1. TiV3O8 (space group #1): r2SCAN+U electron effective mass m* 3.50 mₑ
2. Tl3Ge2Br2Cl5 (space group #139): r2SCAN+rVV10 electron effective mass m* 0.30 mₑ
3. Ba5Sb2O10 (space group #36): r²SCAN electron effective mass m* 0.47 mₑ
4. AgZnInTe3 (space group #122), carriers: electrons: HSE06 with spin-orbit coupling where it matters, over all directions electron effective mass m* 0.10 mₑ
5. WSnO4 (space group #52), [010]–[001] shear strain: +2.4%: r²SCAN electron effective mass m* 2.62 mₑ
6. In3Al5P6As2 (space group #160): HSE06 electron effective mass m* 0.35 mₑ
7. chalcostibite CuSbS2 (space group Pnma): r2SCAN+rVV10 electron effective mass m* 0.60 mₑ
8. Pu2SeF4 (space group R-3m): r²SCAN electron effective mass m* 4.80 mₑ
9. In2SeS (space group P3m1): r2SCAN+rVV10 electron effective mass m* 0.22 mₑ
10. Nd(BF4)3 (space group #176): r²SCAN electron effective mass m* 4.40 mₑ
11. zinc azide (space group #5): r²SCAN electron effective mass m* 1.60 mₑ
12. SiCH2Cl3 (space group #14): r2SCAN+rVV10 electron effective mass m* 0.63 mₑ
13. Cu2Ge3O8 (space group #12): r²SCAN electron effective mass m* 46.00 mₑ
14. C16H18Cu4I4N6 (space group P-1): r2SCAN+rVV10 electron effective mass m* 12.00 mₑ
15. brookite titania (space group #61), [001]–[100] shear strain: +5.4%: mBJ electron effective mass m* 1.91 mₑ [expt.: unstrained TiO2 (anatase, I41/amd): electron mass 1 m_e (single crystal)]
16. BaPb2SnBr8 (space group #10): r2SCAN+rVV10 electron effective mass m* 0.65 mₑ
17. B4TeSe3S4 (space group #1): HSE06+D3 (remark: doubtful) electron effective mass m* 1.70 mₑ
18. strontium orthostannate (space group #14), [010] axis strained uniaxially by +0.8%: optB88-vdW electron effective mass m* 0.40 mₑ
19. Fr2RbEuCl6 (space group #166): r2SCAN+rVV10 electron effective mass m* 20.00 mₑ
20. Ba4Ag2Mn2O2(AsO3)(AsO4)3 (space group #1): r2SCAN+U electron effective mass m* 11.00 mₑ
21. PdS2Br6 (space group #2): TASK (remark: doubtful) electron effective mass m* 0.91 mₑ
22. Ca2Sb (space group I4/mmm): HSE06 electron effective mass m* 0.71 mₑ
23. C2HCl5 (space group #62), [001] axis strained uniaxially by +0.8%: HSE06+D3(BJ) electron effective mass m* 1.83 mₑ
24. MgFe2PaO6 (space group #146): r2SCAN+U electron effective mass m* 6.20 mₑ
25. Cs2SrCaCl6 (space group #225): r2SCAN+rVV10 electron effective mass m* 0.41 mₑ
26. Fr3Ca2H7 (space group #139): r²SCAN electron effective mass m* 0.61 mₑ
27. Pb2Mg2SSe3 (space group P4mm), at 1.5 GPa: GGA-PBEsol electron effective mass m* 0.23 mₑ
28. Sr4ScMoO8 (space group P2/m): r2SCAN+U electron effective mass m* 0.93 mₑ
29. platinum pernitride (space group #205): LDA (remark: doubtful) electron effective mass m* 0.84 mₑ
30. TiTcPtAl (space group #216): MS2 (remark: doubtful) electron effective mass m* 0.51 mₑ
31. wurtzite zinc sulphide: r²SCAN electron effective mass m* 0.20 mₑ [expt.: electron mass 0.28 m_e (experimental value quoted from Madelung's 1992 compilation)]
32. K2Li2ThS4 (space group #12): r²SCAN electron effective mass m* 1.10 mₑ